Simulation summary

cubic carbon in Fd-3m, No. 227, under biaxial strain of -1.6% in the (001) plane by revPBE → direction-averaged hole mass mh (harmonic mean) 0.332 mₑ [experimental value: C (diamond, Fd-3m): hole mass = 1.1 m_e (single crystal, effective mass from Hall data, natural p-type, Hall measurements)]
gamma-titanium aluminide, under biaxial strain of +1.5% in the (001) plane by PBE → resistivity–mean free path product in the basal plane 8.418 10⁻¹⁶ Ω m², ρλ product along [001] 10.61 10⁻¹⁶ Ω m², ΔE vs. the undeformed cell 3.955 meV per atom, average in-plane stress (σxx + σyy)/2 (tensile > 0) 2.415 GPa
In2AlAs2Sb in I-4m2 by PBEsol → Hill shear modulus 25.89 GPa, Young's modulus (Voigt–Reuss–Hill average) 67.02 GPa, elastic stiffness coefficient c11 95.24 GPa, elastic stiffness coefficient c12 28.56 GPa, elastic stiffness coefficient c13 42.34 GPa, elastic stiffness coefficient c33 72.73 GPa
hexagonal bismuth phosphate in P3121, No. 152 by r²SCAN → volume per atom 15.3 Å³/atom [experimental value: volume = 15.08 Å³/atom (diffraction)]
trigonal calcium magnesium nitride in P-3m1, No. 164 by r²SCAN (remark: without LO-TO splitting) → highest Γ-point phonon frequency 522 cm-1
BaZnO2 in P3221 by HSE06 → volume per atom 16.8 Å³/atom [experimental value: volume = 16.84 Å³/atom (diffraction)]
orthorhombic intermetallic YCoCu in Imma, No. 74 by LDA (remark: doubtful: it includes the strain energy of another functional's geometry) → heat of formation -0.15 eV per atom
LuBi2ScO6 in R3 by r²SCAN+D4 → volume per atom 14.3 Å³/atom
orthorhombic As1 Fe2 N1 Na1 in Cmcm, No. 63 by r²SCAN → net spin moment 0.00 Bohr magnetons per atom
tetragonal vanadyl molybdate in P4/n, No. 85 by r²SCAN+U → ρ_calc 4.01 g cm⁻³, signed distance to the hull of all other phases (positive above) -7 meV per atom
tetragonal copper(I) sulfide in P43212, No. 96 by r²SCAN, quasi-harmonic to first order → average linear CTE at room temperature (r2SCAN) 19.4 10⁻⁶/K, average Grüneisen parameter at room temperature (r2SCAN) 2.17, thermal pressure coefficient αK_T at room temperature calculated with r²SCAN 5.72 MPa/K
tetragonal As2 Li2 Mg3 S1 in P4/mmm, No. 123 by PBEsol → calculated electronic band gap 0.00 eV
monoclinic ordered InTe0.25Se0.625S0.125 in Pm, No. 6, 2D slab, 2 ML by PBE+D3(BJ) → cleavage energy Ecl 0.31 J/m^2
Lu5IrBi2 in I4/mcm by r²SCAN → volume per atom 26.2 Å³/atom
trigonal zinc silicon nitride in P3m1, No. 156, under biaxial strain of -1% in the (10-10) plane by GLLB-SC → me* 0.28 mₑ
orthorhombic thallium fluoride in Pbcm, No. 57 by r²SCAN+rVV10 → ε(0) 20.1
CaZnSi in P-6m2 by phonons alone in r²SCAN, at 300 K → mean free path of conduction electrons at room temperature with the r2SCAN meta-GGA 7.0 nm
tetragonal ordered Sc0.5In0.5N in P-4m2, No. 115 by LDA → lowest zone-centre optic mode frequency (negative when imaginary) 160.7 cm-1
monoclinic Bi1 Se1 Te1 Tl1 in C2/m, No. 12 by PBEsol → volume per atom 31.0 Å³/atom
monoclinic ordered In0.5Ga0.5Se in Pm, No. 6, 2D slab, 2 ML by r²SCAN+D3(BJ)-ATM → surface electron affinity (EA) 4.22 eV
2H-indium arsenide, neutral In_i, -3% biaxial (0001) strain, 36-atom supercell, In-rich conditions by PET-MAD-S 1.6 (machine-learned potential) → formation energy E_f 1.72 eV
orthorhombic Sc2GaN3 (scandium gallium nitride) in Immm, No. 71 by PBEsol → me* 0.36 mₑ
TlTiTaSe4 in P3m1 by r²SCAN → ρ_calc 7.68 g cm⁻³, E_coh per atom 4.54 eV per atom, DOS at EF 0.41 per eV per atom
trigonal B2 Cl3 Hf2 Zr2 in P-3m1, No. 164 by r²SCAN+rVV10 → heat of formation -1.39 eV per atom